{"formula": "Re2B3", "sg": "P63/mmc", "case": "pH: 0", "xc": "a Pourbaix diagram (r2SCAN, with tabulated energies of ions and oxides)", "Pourbaix decomposition energy at pH 0 and 0.2 V [eV/atom]": 1.77, "mole fraction of constituent elements other than O and H leached or evolved as gas at 0.2 V, pH 0 [%]": 60, "volume ratio of oxygen-containing solid products to the parent phase at pH 0 and 0.2 V": 0.0}